First-principles data

Task: estimate the DFT-r2SCAN result for Hf2V2CN3 (space group Cmmm, orthorhombic).
Answer: mean density of states in a window of roughly ±0.2 eV centred on EF 0.471 states/eV per atom

Task: estimate the r2SCAN+D3(BJ)-ATM result for the (110) surface of Sc4Zr5 (space group I4/mmm) (13.5 Å film).
Answer: mean density of states in a window of roughly ±0.2 eV centred on EF 1.412 states/eV per atom

Task: estimate the HISS result for tetragonal SrCuO2.
Answer: mean density of states in a window of roughly ±0.2 eV centred on EF 0.135 states/eV per atom

Task: estimate the vdW-DF-C09 result for HfIr5Sn4 (space group P4/mmm, tetragonal) (remark: doubtful).
Answer: mean density of states in a window of roughly ±0.2 eV centred on EF 0.631 states/eV per atom

Task: estimate the DFT-HSE06 result for W2SiGe3 (space group C2).
Answer: mean density of states in a window of roughly ±0.2 eV centred on EF 0.322 states/eV per atom

Q: What does DFT-HSE06 give for Ag5Cu3 (space group P4/mmm, tetragonal)?
A: The mean density of states in a window of roughly ±0.2 eV centred on EF is 0.239 states/eV per atom.

Q: What does PBEsol+SOC give for Mn3Si (space group Pm-3n, cubic)?
A: The mean density of states in a window of roughly ±0.2 eV centred on EF is 1.401 states/eV per atom, the maximum local spin moment is 0.545 μB and the largest absolute orbital contribution to an atom's magnetic moment is 0.010 μB.
Experimentally, Mn3Si (Heusler type, Fm-3m) has an ordered moment of 0.2 μB (for Mn, Mn II site, approximate).

Q: What does DFT-PBEsol give for AuZn5Ga4 (space group R-3m, rhombohedral)?
A: The mean density of states in a window of roughly ±0.2 eV centred on EF is 0.295 states/eV per atom.

Task: estimate the DFT (LDA) result for the (101) surface of Ta3WMn2 (space group P4/mmm) (11.7 Å film).
Answer: mean density of states in a window of roughly ±0.2 eV centred on EF 0.799 states/eV per atom and spin polarization around the Fermi energy -2.75 %

Q: What does DFT-PBEsol give for CoCuSn4 (space group P4/mmm, tetragonal)?
A: The mean density of states in a window of roughly ±0.2 eV centred on EF is 0.432 states/eV per atom.

Q: What does DFT-HSE06 give for MnGe (space group P213)?
A: The mean density of states in a window of roughly ±0.2 eV centred on EF is 0.365 states/eV per atom, the spin polarization around the Fermi energy is -7.94 % and the maximum local spin moment is 3.118 μB.
In experiments on MnGe (P213), the ordered moment is 1.83 μB (B20 cubic, for Mn, 10 K, neutron powder diffraction).

Task: estimate the HSEsol result for the (100) surface of Nb4Au (space group C2/m) (6.7 Å film).
Answer: mean density of states in a window of roughly ±0.2 eV centred on EF 1.115 states/eV per atom